YCrO4F in C2/m, no. 12 by r²SCAN => phonon cut-off frequency ν_max 1080 cm-1, highest LO phonon frequency at Γ 1080 cm-1, ⟨ω_ph⟩ 380 cm-1, θ_D (from mean phonon frequency) 730 K, maximum phonon gap 331 cm-1, ZPE 70.8 meV per atom
NbSiSe in P4/nmm, no. 129, neutral niobium monovacancy, 48-atom cell by r2SCAN+D3(BJ) => electronic DOS in a window of about ±0.4 eV centered on the Fermi energy 0.352 states/eV per atom
Mn2Rh3Ga in Cmmm, no. 65 by r²SCAN => density of states at the Fermi energy 0.37 per eV per atom
Hg2CdZnSeS3 in Cm, no. 8 by r2SCAN+rVV10 => crystal density 6.39 g/cc, E_hull (compound itself excluded from the hull) 43 meV per atom, cohesive energy of the solid 2.57 eV/atom
RbMnAuTe2 in Cmme by r2SCAN+rVV10 => formation energy relative to the convex hull 20 meV per atom, cohesive energy of the solid 3.31 eV/atom, crystal density 6.19 g/cc, heat of formation with spin-orbit effects included -0.670 eV/atom
Tb3Si2S8I in C2/c, no. 15 by r²SCAN => V/N 22.6 Å³/atom [observed: volume 22.37 Å³/atom (diffraction)]
Au4SiBi in Cmcm by r²SCAN => imaginary dielectric function ε_2 (interband only) at 3 eV 12, imaginary dielectric function ε_2 (interband only) at 5 eV 5.9
CaLa3Ti4O12 in Pm, no. 6 by PBEsol+U => high-frequency dielectric constant 5.62, ε_ion 22.4, optical index n 2.37, birefringence 0.023, sub-bandgap reflectance 0.165, electronic polarisability 35.4 Å³ per formula unit
Pd2Si in Immm, no. 71, on the lattice of Cu2Si by rVV10 => electronic DOS in a window of about ±0.2 eV centered on the Fermi energy 0.476 states/eV per atom, Fermi velocity averaged over the Fermi surface 6.881 10⁵ m/s
LaTeCl in P4/nmm, electrons by HSE06 + spin-orbit coupling => maximum S²σ/τ at 300 K 2.9 ×10¹⁰ W/(m K² s), maximum S²σ/τ at 600 K 7.9 ×10¹⁰ W/(m K² s), maximum S²σ/τ at 900 K 14 ×10¹⁰ W/(m K² s)
LiSiON in Pca21 by r²SCAN => ratio of bulk to shear moduli (K/G) 1.24, longitudinal elastic wave velocity (v_l) 9.16 km s⁻¹, transverse elastic wave velocity v_t 5.71 km s⁻¹, mean acoustic wave velocity 6.29 km s⁻¹, Debye characteristic temperature 876 K, minimum lattice thermal conductivity κ_min 2.5 W/m·K
a-Ni74Si6B20 by r²SCAN (remark: a learned potential made the glass) => volumetric mass density 8.12 g/cc
Mg2CdZnSe4 in I-42m, no. 121, indium on the cadmium site, in the growth that favours it most by r2SCAN+rVV10 with HSE06 band edges (remark: further charges may be stable) => formation energy (charge +1, Fermi level at VBM) -1.49 eV, formation energy (charge -1, Fermi level at VBM) 3.82 eV
Cu2CdGeTe2S2 in Fmm2, no. 42, hole transport by HSE06 + spin-orbit coupling => Seebeck coefficient S at T = 600 K and doping concentration 1e+18 cm⁻³ 597 uV/K, Seebeck coefficient S at T = 600 K and doping concentration 1e+19 cm⁻³ 404 uV/K, Seebeck coefficient S at T = 600 K and doping concentration 1e+20 cm⁻³ 234 uV/K, Seebeck coefficient S at T = 600 K and doping concentration 1e+21 cm⁻³ 107 uV/K
Sc(SH)S in Cmc21, no. 36 by r2SCAN+rVV10 => formation energy -1.42 eV/atom
C5H4AgF3N2O3S in C2/c, no. 15 by r2SCAN + spin-orbit coupling => r²SCAN energy gap with spin-orbit interaction 1.84 eV
Sc4ZrRh in C2/m, no. 12 by r²SCAN => electric field gradient (EFG) V_zz at zirconium nuclei 5.46 ×10²¹ V/m², asymmetry parameter of the electric field gradient at Zr 0.59, abs(C_Q) for Zr 23.2 MHz, highest Zr NQR frequency 6.57 MHz, electric field gradient (EFG) V_zz at rhodium nuclei -9.31 ×10²¹ V/m², asymmetry parameter of the electric field gradient at Rh 0.16
Zn3CoAl8O16 in P-4m2, no. 115 by r2SCAN+U => total magnetic moment per atom 0.00 μB/atom
SiTe in C2, no. 5 by r2SCAN+rVV10 => stiffness coefficient c11 33.0 GPa, stiffness coefficient c12 12.5 GPa, stiffness coefficient c13 14.6 GPa, stiffness coefficient c22 89.5 GPa, stiffness coefficient c23 2.6 GPa, stiffness coefficient c33 25.4 GPa
CsRb2PdF5 in P4/mbm, electrons by r2SCAN + spin-orbit coupling (remark: The electrons are so heavy that they may hop rather than move in bands, which the calculation assumes) => maximum S²σ/τ at 300 K 1.7 ×10¹⁰ W/(m K² s), maximum S²σ/τ at 600 K 0.89 ×10¹⁰ W/(m K² s), maximum S²σ/τ at 900 K 0.60 ×10¹⁰ W/(m K² s)
LiInSnF6 in P-31c, no. 163 by r²SCAN => average Bader volume of Li 3.0 Å³, average Bader volume of In 11.3 Å³, average Bader volume of Sn 20.0 Å³, average Bader volume of F 15.7 Å³
ZnCdSb2P2 in Pm, no. 6, 1 + 1 superlattice by r²SCAN => electronic DOS in a window of about ±0.4 eV centered on the Fermi energy 0.330 states/eV per atom
Ti2NbAl3 in Cmmm, no. 65 by GGA-PBEsol (remark: without LO-TO splitting) => ω_max(Γ) 320 cm-1
Ti3SiN2 in P63/mmc, no. 194 by r²SCAN => formation energy -1.52 eV/atom